Calculations on KMgAsO4·6H2O (Pmn21) with r2SCAN+rVV10 yield a theoretical lowest direct bandgap of 4.73 eV.
With r2SCAN+rVV10, we obtain for CsKSiSeS2 (C2/m) a theoretical lowest direct bandgap of 2.95 eV.
Calculations on RbYP4O12 (P21/c) with HSE06 yield a theoretical lowest direct bandgap of 7.59 eV and a theoretical E_g^SOC of 7.58 eV.
Calculations on pyrochlore Y2Ti2O7 (Fd-3m) with PBE0 yield a theoretical lowest direct bandgap of 5.30 eV.
With r2SCAN+rVV10, we obtain for Na2BeGeCl6 (R3) a theoretical lowest direct bandgap of 4.68 eV.
With HSE06, we obtain for Rb2LiNbSe4 (Fddd) a theoretical lowest direct bandgap of 2.53 eV and a theoretical E_g^SOC of 2.45 eV.
Calculations on Ca6Se5 (C2/m) with r2SCAN+rVV10 yield a theoretical lowest direct bandgap of 0.60 eV.
When GeS2 (orthorhombic, Fdd2) is measured, the density is 2.94 g/cm³ (single crystal). With HSE06, we obtain for GeS2 (I-42d) a theoretical lowest direct bandgap of 3.88 eV and a mass density of 3.07 g/cc.
With HSE06, we obtain for ZnRu2O6 (P321) a theoretical lowest direct bandgap of 1.01 eV.
Calculations on RbLi2RuCl8 (P-1) with HSE06 yield a theoretical lowest direct bandgap of 0.91 eV.
In experiments on ZnV2O6 (C2/m), the smallest direct gap is 2.6 eV (powder, diffuse reflectance). In experiments on ZnV2O6 (C2), the density is 4350 kg/m³. Calculations on ZnV2O6 (C2/m) with HSE06 yield a theoretical lowest direct bandgap of 4.15 eV, a mass density of 3.75 g/cc and a decomposition energy ΔE_d (compound minus competing phases) of 16 meV/atom.
Calculations on Co2As2O7 (P-1) with HSE06 yield a theoretical lowest direct bandgap of 3.52 eV.
Calculations on tolovkite (IrSbS) (P213) with HSE06 yield a theoretical lowest direct bandgap of 2.32 eV, a theoretical E_g^SOC of 2.08 eV and a theoretical min. direct gap (incl. SOC) of 2.18 eV.
Calculations on LiBrCl4 (P-1) with HSE06 yield a theoretical lowest direct bandgap of 3.26 eV and a theoretical E_g^SOC of 3.21 eV.
Calculations on In7GaO12 (C2/c) with r2SCAN yield a theoretical lowest direct bandgap of 1.74 eV.
Calculations on RbV(SO4)2 (P-3) with r2SCAN+U yield a theoretical lowest direct bandgap of 1.78 eV.
With HSE06, we obtain for Rb2GeOSe2 (P-1) a theoretical lowest direct bandgap of 3.42 eV and a theoretical E_g^SOC of 3.26 eV.
As measured, Sc2O3 (Ia-3) has a band gap of 6.3 eV. With r2SCAN, we obtain for Sc2O3 (Immm) a theoretical lowest direct bandgap of 3.85 eV.
With HSE06, we obtain for Ca2SiSe4 (Pnma) a theoretical lowest direct bandgap of 3.46 eV and a theoretical E_g^SOC of 3.44 eV.
With HSE06, we obtain for Cs2RbMgH5 (Immm) a theoretical lowest direct bandgap of 3.35 eV and a theoretical E_g^SOC of 3.09 eV.
Calculations on Ca2GeTe4 (Pnma) with HSE06 yield a theoretical lowest direct bandgap of 1.65 eV, a theoretical E_g^SOC of 1.26 eV and a theoretical min. direct gap (incl. SOC) of 1.37 eV.
Calculations on Cs4B9S9 (P-1) with HSE06 yield a theoretical lowest direct bandgap of 4.15 eV and a theoretical E_g^SOC of 4.12 eV.
Calculations on RbBaTaS4 (Pnma) with HSE06 yield a theoretical lowest direct bandgap of 3.39 eV, a theoretical E_g^SOC of 3.36 eV and a theoretical min. direct gap (incl. SOC) of 3.39 eV.
With HSE06, we obtain for K3TaNb2O9 (Cmm2) a theoretical lowest direct bandgap of 3.49 eV, a theoretical E_g^SOC of 3.13 eV, a mass density of 5.41 g/cc and a decomposition energy ΔE_d (compound minus competing phases) of 3 meV/atom.